Crystal; Space group; Case; measured; Method; Remark; Highest zone-center phonon [cm-1]
CdIn2; Fm-3m, No. 225; -; -; r2SCAN; without LO-TO splitting; 117
Sr3NBi; Pm-3m, No. 221; -; -; PBEsol; without LO-TO splitting; 228
PtSb; P63/mmc, No. 194; at the lattice parameters of PtBi; -; r2SCAN; without LO-TO splitting; 160
LiTaF6 (lithium hexafluorotantalate); R-3, No. 148; -; -; r2SCAN; without LO-TO splitting; 703
Sr7H12Br2; P-6, No. 174; -; -; r2SCAN; without LO-TO splitting; 1067
fluorite CdF2; Fm-3m; +0.8% biaxial strain in the (001) plane; unstrained CdF2 (Fm-3m): highest zone-centre phonon 315 cm⁻¹ (300 K, Raman scattering); PBEsol; without LO-TO splitting; 307
BeTe; F-43m; at 1.5 GPa; BeTe (F-43m): highest zone-centre phonon 461 cm⁻¹ (film, Raman scattering); PBEsol; without LO-TO splitting; 487
wurtzite zinc monosulfide; P63mc, No. 186; ε_[1-100] = -3%, uniaxial; unstrained ZnS (F-43m): highest zone-centre phonon 277 cm⁻¹ (Raman scattering at room temperature); PBE; without LO-TO splitting; 325
delafossite copper scandium oxide; R-3m, No. 166; -; -; PBEsol; without LO-TO splitting; 693
ordered AlAs0.25P0.75; P-4m2, No. 115; -; -; PBEsol; without LO-TO splitting; 457
ordered Mg0.5Zn0.5Te; P63mc, No. 186; -; -; PBEsol; without LO-TO splitting; 288
D022 TiAl3; I4/mmm; +0.75% biaxial strain in the (001) plane; -; SevenNet-l3i5 (machine-learned potential); without LO-TO splitting; 311